Calculated properties

With r2SCAN+rVV10, we obtain for tetragonal C4H2P2OCl4 (P-421m) a volume of 19.0 A^3/atom. When C4H2P2OCl4 (P-421m) is measured, the volume is 19.62 Å³/atom (193 K, diffraction).
With r²SCAN, we obtain for monoclinic LaRhGa2 (P21/m) a volume of 20.1 A^3/atom.
Calculations on orthorhombic YFe4Si2 (Pnnm) (no spin) with r²SCAN yield a volume of 12.9 A^3/atom.
With PBEsol, we obtain for Na2LiAu3C6 (R32) a volume of 19.5 A^3/atom.
Calculations on monoclinic Ag8Au4Ge (Pm) with r²SCAN yield a volume of 17.6 A^3/atom.
Calculations on trigonal Rh2Co7Ni (P3m1) (at 20 GPa) with PBEsol yield a volume of 10.4 A^3/atom.
With r2SCAN+SOC, we obtain for monoclinic YSc3In2N6 (P2/m) a volume of 12.4 A^3/atom.
Calculations on hexagonal CoWP2 (P63/mmc) with r²SCAN yield a volume of 13.1 A^3/atom.
With r2SCAN+U, we obtain for trigonal Sr3Fe2VO9 (P-3m1) a volume of 11.6 A^3/atom.
Calculations on Nb3SeS3 (P21/m) with r²SCAN yield a volume of 19.9 A^3/atom.
With r2SCAN+rVV10, we obtain for trigonal Bi2Sb (P-3m1) a volume of 32.4 A^3/atom.
Calculations on zinc-blende BeS with HSE06 yield a volume of 14.3 A^3/atom.
Calculations on tetragonal BaCuAl3 (I4mm) with r2SCAN+SOC yield a volume of 22.0 A^3/atom.
Calculations on orthorhombic Zr6VRu5 (Immm) with r²SCAN yield a volume of 17.6 A^3/atom.
Calculations on CoSn3 (Cmce) with r²SCAN yield a volume of 21.1 A^3/atom.
Calculations on rhombohedral PdN2O2 (R-3m) with r2SCAN+rVV10 yield a volume of 13.2 A^3/atom.
With rev-vdW-DF2, we obtain for monoclinic Ba2MgIn3 (Cm) (at 1 GPa) a volume of 32.4 A^3/atom.
With LDA, we obtain for AlSH (P-6m2) a volume of 10.8 A^3/atom.
Calculations on monoclinic Zn4BeO5 (P21/c) with r²SCAN yield a volume of 11.0 A^3/atom.
With LDA, we obtain for tetragonal CaMgSn (P4/nmm) a volume of 26.1 A^3/atom. In experiments on CaMgSn (Pnma), the volume is 26.68 Å³/atom (diffraction).
With r²SCAN, we obtain for triclinic AgZn2I5 (P1) a volume of 38.4 A^3/atom.
With r²SCAN, we obtain for ScTaGa (P4/nmm) a volume of 19.3 A^3/atom.
With r2SCAN+rVV10, we obtain for monoclinic C3H2K2O5 (P21/c) a volume of 12.6 A^3/atom. Experiment gives it a volume of 13.12 Å³/atom (295 K, diffraction).
With r2SCAN+rVV10, we obtain for monoclinic Rb2NpPu2Se6 (C2/m) a volume of 33.9 A^3/atom.
With r²SCAN, we obtain for tetragonal RbKAg2Se2 (P4mm) a volume of 27.3 A^3/atom.
Calculations on Fe3CoPdMn (P3m1) with PET-OMat-S (machine-learned potential) yield a volume of 12.5 A^3/atom.
With r²SCAN, we obtain for monoclinic Sr5N2Se2 (C2/m) (at 2 GPa) a volume of 25.5 A^3/atom.
With LDA, we obtain for MnTe2 (Cmce) (+1.6% biaxial strain in the (001) plane) a volume of 23.5 A^3/atom. As measured, unstrained MnTe2 (Pa-3) has a volume of 27.89 Å³/atom (diffraction).
Calculations on D022 VNi3 (I4/mmm) with BEEF-vdW yield a volume of 11.4 A^3/atom. Experimentally, it has a volume of 11.14 Å³/atom (diffraction).
With r²SCAN, we obtain for Cs3RbNa2As2 (P3m1) a volume of 39.5 A^3/atom.
With r²SCAN, we obtain for tetragonal Ir5Ni (P4/mmm) a volume of 13.6 A^3/atom.
Calculations on orthorhombic Ba2MgAs2 (Ibam) with r2SCAN+rVV10 yield a volume of 31.7 A^3/atom.